{"formula": "hexagonal LiO", "sg": "P63/mmc", "case": "Ag substituting for Li (site 2 of 2), 1 in 16", "xc": "vdW-DF3-opt2", "substitution energy [eV]": 5.94}
{"formula": "(100)-oriented ordered Cu3Ta0.5Nb0.5S4 surface", "sg": "P-4m2, #115", "case": "a half-occupied layer of Cu2S2 termination above CuNbS2, Cu2S2 and CuTaS2, from the bulk band edges", "xc": "HSE06 hybrid DFT", "surface ionization energy [eV]": 5.55}
{"formula": "tetragonal FOY", "sg": "P4/nmm, #129", "experiment": "FOY (R-3m): volume = 13.10 Å³/atom (diffraction)", "xc": "SevenNet-l3i5 (machine-learned potential)", "volume [Å³ per atom]": 13.8}
{"formula": "CGaTi2", "sg": "R3m, #160", "xc": "DFT (PBEsol)", "formation energy [eV per atom]": -0.81}
{"formula": "(110)-oriented CuMo2Ru surface", "sg": "P4mm, #99", "case": "slab thickness = 9.0 Å", "xc": "r2SCAN meta-GGA", "density of states within about 0.2 eV of the Fermi level [states/eV per atom]": 0.914}
{"formula": "orthorhombic Y2Mo3O12", "sg": "Pbcn", "xc": "r2SCAN meta-GGA", "electron Frohlich coupling": 4.94, "electron polaron binding [meV]": 298, "hole Frohlich coupling": 10.2, "mean longitudinal polar phonon [meV]": 56}
{"formula": "Cu2HgSnSeS3", "sg": "Cm", "xc": "HSE06 hybrid DFT", "computed band gap [eV]": 0.62}
{"formula": "C8H13CdCl2N5O4", "sg": "P-1, #2", "xc": "r²SCAN+rVV10", "elastic constant (C45) [GPa]": -2.0, "elastic constant (C46) [GPa]": -0.8, "elastic constant (C56) [GPa]": -1.5}
{"formula": "ordered Mg0.5Cd0.5SnAs2", "sg": "I-4, #82", "case": "Al at the Sn position (Al_{Sn}), on the 2b lattice site at 0, 0, 0.5", "xc": "HSE06 hybrid DFT", "transition level above valence band (0/-1) [eV]": 0.02, "transition level below conduction band (0/-1) [eV]": 0.82}
{"formula": "SrSnO3/KNbO3 heterojunction (substrate: SrSnO3(001))", "xc": "a dielectric-dependent hybrid + spin-orbit coupling", "hole barrier from the first layer into the second [eV]": -0.734, "computed first layer's gap [eV]": 4.281, "computed second layer's gap [eV]": 2.796}
{"formula": "ordered In0.8Al0.2P0.8Sb0.2", "sg": "R3m, #160", "case": "-1% [0001] uniaxial strain", "xc": "DFT (PBEsol)", "computed band gap [eV]": 0.00}
{"formula": "Ba3O9PuSc2", "sg": "P-3m1, #164", "xc": "r2SCAN meta-GGA", "energy above hull [meV/atom]": 0.0, "cohesive energy [eV/atom]": 6.22, "density [g/cm³]": 6.66, "formation energy with spin-orbit coupling [eV/atom]": -3.379}
{"formula": "Ni9Sb2Ti", "sg": "P4/mmm, #123", "xc": "r2SCAN meta-GGA", "reflectance (450 nm) [%]": 56, "reflectance (550 nm) [%]": 56, "reflectance (633 nm) [%]": 62, "reflectance (650 nm) [%]": 63}
{"formula": "CdF6Te", "sg": "R-3, #148", "xc": "r2SCAN meta-GGA", "nearest neighbours (Te–F) [Å]": 2.08, "nearest neighbours (Cd–F) [Å]": 2.23}
{"formula": "CaPtGe", "sg": "Pnma", "xc": "r2SCAN meta-GGA", "resistivity times mean free path along worst axis [×10⁻¹⁶ Ω m²]": 24.8}
{"formula": "Cs2Li3O4V", "sg": "Ibam, #72", "case": "temperature: 300", "xc": "r²SCAN+U", "remark": "without scattering by spins", "lattice thermal conductivity in its best direction at 300 K by the Boltzmann equation in r2SCAN+U [W/(m K)]": 3.44, "mean lattice thermal conductivity with one isotope of each element at 300 K by the Boltzmann equation in r2SCAN+U [W/(m K)]": 2.32, "lattice thermal conductivity along a at 300 K by the Boltzmann equation in r2SCAN+U [W/(m K)]": 3.44, "lattice thermal conductivity along b at 300 K by the Boltzmann equation in r2SCAN+U [W/(m K)]": 2.88, "lattice thermal conductivity along c at 300 K by the Boltzmann equation in r2SCAN+U [W/(m K)]": 0.61}
{"formula": "Nd2O6Rb3Y", "sg": "C2/m, #12", "xc": "HSE06 hybrid DFT", "remark": "4f levels left out", "computed least direct gap [eV]": 4.96}
{"formula": "TiAl2/AlGaSb2(110) interface", "xc": "r²SCAN with HSE06 band edges", "remark": "this method failed its lab check", "electron barrier [eV]": 0.38, "hole barrier [eV]": 0.46}
{"formula": "SeSn3Te2", "sg": "P-3m1, #164", "xc": "r²SCAN+rVV10", "interband ε2 (3 eV)": 17, "interband ε2 (5 eV)": 2.6}
{"formula": "Ca4PdAgAu2", "sg": "R-3m", "xc": "r2SCAN meta-GGA", "mean Bader charge (Ca) [e]": 1.36, "mean Bader charge (Pd) [e]": -1.41, "mean Bader charge (Ag) [e]": -1.00, "mean Bader charge (Au) [e]": -1.52}
{"formula": "GdNi4Al", "sg": "Cmmm", "xc": "r2SCAN meta-GGA", "density [g/cm³]": 8.31, "energy above competing phases [meV/atom]": -25, "cohesive energy [eV/atom]": 4.84, "states at Fermi level [per eV per atom]": 0.44}
{"formula": "amorphous tin gallium oxide (Ga/(Sn+Ga) = 0.28)", "xc": "r2SCAN meta-GGA", "remark": "a learned potential made the glass", "static dielectric constant": 13.800}
{"formula": "Tl2CdSnS4", "sg": "I-42m", "xc": "r²SCAN+rVV10", "mean on site force constant (Tl) [N/m]": 28, "mean on site force constant (Cd) [N/m]": 88, "mean on site force constant (Sn) [N/m]": 227, "mean on site force constant (S) [N/m]": 101}
{"formula": "BaNi2P2", "sg": "I4/mmm, #139", "case": "+2.4% equibiaxial strain in (001)", "xc": "r2SCAN meta-GGA", "volume [Å³ per atom]": 18.8}
{"formula": "Al2Se4Sn", "sg": "Cccm, #66", "xc": "r²SCAN+rVV10", "energy above hull [meV/atom]": 27, "cohesive energy [eV/atom]": 3.94, "density [g/cm³]": 4.56, "formation energy with spin-orbit coupling [eV/atom]": -0.821}
{"formula": "SrInSn4", "sg": "F-43m", "xc": "r2SCAN meta-GGA", "states at the Fermi level per eV per atom of its element (Sr 4d)": 0.27, "states at the Fermi level per eV per atom of its element (In 5s)": 0.15, "states at the Fermi level per eV per atom of its element (In 5p)": 0.39, "states at the Fermi level per eV per atom of its element (Sn 5s)": 0.14, "states at the Fermi level per eV per atom of its element (Sn 5p)": 0.36}
{"formula": "CdO4Sc2", "sg": "R3m, #160", "xc": "MACE-MPA-0 (machine-learned potential)", "bulk modulus [GPa]": 134}
{"formula": "ordered W0.5Mo0.5S2", "sg": "Amm2, #38", "xc": "r²SCAN and r²SCAN+rVV10", "remark": "signs depend on the cell's orientation", "electrons' part of the Pockels coefficient (r13) [pm/V]": -0.30, "electrons' part of the Pockels coefficient (r51) [pm/V]": -0.31, "electrons' part of the Pockels coefficient (r33) [pm/V]": 0.20, "electrons' part of the Pockels coefficient (r23) [pm/V]": 0.26, "electrons' part of the Pockels coefficient (r42) [pm/V]": 0.10}
{"formula": "BiLa3S6", "sg": "R-3, #148", "xc": "r²SCAN+rVV10", "field gradient Vzz (La) [×10²¹ V/m²]": -8.21, "field gradient's asymmetry (La)": 0.40, "quadrupole coupling size (La) [MHz]": 40.9, "highest NQR line (La) [MHz]": 8.62}
{"formula": "MgSiN2(010) with a rhombohedral Al2O3(01-12) overlayer", "xc": "r²SCAN+rVV10 with HSE06 band edges", "valence offset (film less substrate) [eV]": -1.90, "conduction offset (film less substrate) [eV]": 0.705}
{"formula": "AsFeGeO", "sg": "Pmc2_1, #26", "xc": "r2SCAN meta-GGA", "field gradient Vzz (Fe) [×10²¹ V/m²]": 11.8, "field gradient's asymmetry (Fe)": 0.12, "field gradient Vzz (Ge) [×10²¹ V/m²]": 9.22, "field gradient's asymmetry (Ge)": 0.51, "quadrupole coupling size (Ge) [MHz]": 43.7, "highest NQR line (Ge) [MHz]": 7.13}
{"formula": "CuGaS2(110)/SiC(110) [F-43m]", "xc": "r²SCAN+rVV10", "work of separation [J/m²]": 1.73, "shortest distance across [Å]": 1.85, "interface dipole [eV]": -0.20}